Calculated properties

According to r2SCAN, harmonic, at constant volume, wurtzite InP (P63mc) has a C<sub>v</sub> (r2SCAN, harmonic, T = 298 K) of 45.0 J/(mol K). As measured, InP (F-43m) has a heat capacity of 45.12 J/(mol K) (300 K, calorimetry).
At the PET-OMAD-S (machine-learned potential) level, tetragonal LaAgSb<sub>2</sub> (P4/nmm, No. 129) shows a lowest Γ-point phonon frequency excluding acoustic modes (imaginary reported as negative) of 47.86 cm-1, an orientation-averaged linear thermal expansion coefficient α<sub>L</sub>(300 K) of 15.33 ppm/°C, a Grüneisen γ(300 K) of 1.898, a molar heat capacity at constant pressure and 300 K of 100.44 J/(mol K) and a S at 298.15 K of 186.28 J/(mol K). Experimentally, it has a linear thermal expansion coefficient of 15 10⁻⁶/K (single crystal, 300 K, capacitive dilatometry of Bud'ko et al.).